Calculated properties

As measured, ZnSO4 (zincosite) has a refractive index of 1.669 (at 589 nm, single value). As measured, ZnSO4 (zinkosite, Pnma) has a refractive index of 1.669 (at 589 nm). Within r2SCAN shifted to the HSE06 gap, ZnSO<sub>4</sub> (I-4, no. 82) is found to have a refractive index at 589 nm (across c) of 1.55 and a refractive index at 589 nm (along c) of 1.54.

C28H28O2P2 (P-1) was studied in r2SCAN+rVV10, where its formation energy equals -0.13 eV per atom.

Within r²SCAN, Mg<sub>4</sub>ZnGa<sub>3</sub> (P4/mmm, no. 123) is found to have a states at the Fermi level per eV per atom of its element (Zn 3d) of 0.006, a states at the Fermi level per eV per atom of its element (Ga 4s) of 0.10 and a states at the Fermi level per eV per atom of its element (Ga 4p) of 0.45.

Ce2Te7O17Br2 (P2/c) was studied in r²SCAN, where its energy above hull equals 0.0 meV/atom, its cohesive energy equals 4.27 eV/atom, its density equals 5.25 g/cm³ and its formation energy with spin-orbit coupling equals -1.583 eV/atom.

Within r2SCAN+rVV10, WS<sub>8</sub>Cl<sub>6</sub> (P-1, no. 2) is found to have a bulk modulus of 12 GPa.

Hf<sub>4</sub>CuSi<sub>4</sub> (C2/m, no. 12) was studied in r²SCAN, where its plasma frequency equals 3.36 eV, its rms Fermi velocity equals 4.75 ×10⁵ m/s, its resistivity times mean free path equals 21.7 ×10⁻¹⁶ Ω m², its lowest plasma frequency equals 3.18 eV, its highest plasma frequency equals 3.62 eV and its resistivity times mean free path along best axis equals 18.7 ×10⁻¹⁶ Ω m².

La<sub>3</sub>Ni<sub>2</sub>Rh<sub>7</sub> (R-3m, no. 166) was studied in r²SCAN, where its reflectance (450 nm) equals 57 %, its reflectance (550 nm) equals 61 %, its reflectance (633 nm) equals 65 % and its reflectance (650 nm) equals 66 %.

Ra2LuAsO6 (Fm-3m) was studied in r2SCAN shifted to the HSE06 gap, where its onset of direct absorption at 10 per μm equals 5.65 eV, its direct absorption at 589 nm equals 0.00 per μm and its efficiency of an ideal solar cell 0.5 μm thick by direct absorption equals 0.0 %.

a C<sub>16</sub>H<sub>12</sub>MnN<sub>2</sub>O<sub>4</sub>(0 1 1) slab (P-1, no. 2) (terminated by NH over H (out of CH), C, C, 2 C (out of C<sub>2</sub>H) and H, from the bulk band edges) was studied in HSE06, where its surface ionization energy equals 6.82 eV.

Within PBEsol, TiNb<sub>3</sub> (Fm-3m, no. 225) is found to have a volume of 17.2 Å³ per atom.

Pnma PtSi(101) on Pnma SnS(100) was studied in r2SCAN+rVV10, where its shortest distance across equals 2.49 Å and its interface dipole equals 0.89 eV.

a Zr<sub>2</sub>FeCo<sub>3</sub>(10-14) slab (R-3m, no. 166) was studied in r²SCAN, where its surface energy equals 2.36 J/m².

LiFeAlH<sub>6</sub> (P6<sub>3</sub>, no. 173) was studied in HSE06, where its calculated least direct gap equals 3.50 eV and its calculated band gap with spin-orbit coupling equals 3.50 eV.

Within PBEsol, a Fe<sub>7</sub>Co<sub>2</sub>(0001) slab (P-3m1, no. 164) (14.6 Å thick film) is found to have a surface energy of 3.28 J/m².

Within r²SCAN, CaAl2S3 (C2/m) is found to have a shear modulus of 17 GPa and a Young's modulus of 46 GPa.

Cd<sub>2</sub>HgBeS<sub>4</sub> (R3m, no. 160) was studied in r²SCAN, where its volume equals 22.8 Å³ per atom.

Nb<sub>3</sub>O<sub>5</sub> (Cc, no. 9) was studied in r²SCAN, where its bulk modulus equals 166 GPa.

Li<sub>5</sub>NbO<sub>5</sub> (C2/c, no. 15) was studied in r²SCAN, where its electronic permittivity equals 3.15, its ionic permittivity equals 7.11, its refractive index equals 1.78, its birefringence equals 0.084, its reflectance below the gap equals 0.078 and its electronic polarisability equals 11.3 Å³ per formula unit.

Within PBEsol, K<sub>2</sub>SrSnTe<sub>4</sub> (I-42m, no. 121) (+0.75% [100] uniaxial strain) is found to have an energy relative to the unstrained cell of 0.176 meV/atom and a uniaxial stress, positive in tension of 0.213 GPa.

Within PBEsol+DMFT, Mo<sub>4</sub>Al (I4/m, no. 87) is found to have a largest lasting moment of a d shell in the paramagnet of 0.073 μB, a largest instantaneous moment of a d shell of 1.747 μB and a mass enhancement of the quasiparticles of 1.100.

Sc<sub>2</sub>AuIn (P4/mmm, no. 123) (0.5 GPa) was studied in LDA, where its volume equals 19.4 Å³ per atom.

CuMg30NiO32 (P4/mmm) was studied in r2SCAN+U, where its magnetisation equals 0.059 T.

a Mg(OH)F(1 0 0) slab (Pnma, no. 62) was studied in r²SCAN, where its surface energy equals 0.79 J/m².

Within PBEsol, AgHg<sub>2</sub>InS<sub>4</sub> (I-42m, no. 121) is found to have a lowest optical phonon at the zone centre (negative if imaginary) of 29.84 cm⁻¹.

NaCaBrCl<sub>2</sub> (P2<sub>1</sub>/m, no. 11) was studied in r2SCAN+rVV10, where its field gradient Vzz (Na) equals 1.06 ×10²¹ V/m², its field gradient's asymmetry (Na) equals 0.20, its quadrupole coupling size (Na) equals 2.66 MHz, its highest NQR line (Na) equals 1.34 MHz, its field gradient Vzz (Ca) equals -0.80 ×10²¹ V/m² and its field gradient's asymmetry (Ca) equals 0.49.

When AgAlO2 (R-3m) is measured, the optical gap is 3.6 eV (powder, diffuse reflectance). delafossite AgAlO<sub>2</sub> (R-3m, no. 166) was studied in HSE06, where its calculated least direct gap equals 4.16 eV and its calculated band gap with spin-orbit coupling equals 2.80 eV.

Within r2SCAN+rVV10, RaMg<sub>2</sub>Bi<sub>2</sub> (P-3m1, no. 164) is found to have a formation energy of -0.74 eV per atom.

BaMgSe<sub>2</sub> (Cm, no. 8) was studied in PBEsol, where its highest zone-centre vibration of the computed cell equals 255.4 cm⁻¹.

Within HSE06, a phosphorus substitutional on silicon neighboring a nitrogen substitutional on oxygen in zircon-type ZrSiO<sub>4</sub> (remark: the host may rearrange around N_O–P_Si(+3)) is found to have a binding energy (positive if they attract) (N_O(+2) + P_Si(+1) → N_O–P_Si(+3)) of -0.77 eV.

Within r2SCAN+rVV10, Fm-3m HfB12(110) on Pnma GeS(001) is found to have a shortest distance across of 1.87 Å.

Within r²SCAN, CuAu<sub>6</sub>Al (I4/mmm, no. 139) is found to have a unscreened plasma energy of free electrons of 7.12 eV, a least unscreened plasma energy over polarisations of 6.07 eV, a plasmonic quality −ε1/ε2 at 633 nm of 2.3, a sunlight absorbed by an opaque piece of 22 %, a daylight through a 10 nm film of 44 % and a width of hyperbolic range of 0.00 eV.

LaAg(CO<sub>3</sub>)<sub>2</sub> (C2/c, no. 15) was studied in r²SCAN (remark: elastically unstable), where its elastic constant (C11) equals 115 GPa, its elastic constant (C12) equals 64.3 GPa, its elastic constant (C13) equals 29.5 GPa, its elastic constant (C22) equals 49.0 GPa, its elastic constant (C23) equals 20.6 GPa and its elastic constant (C33) equals 129 GPa.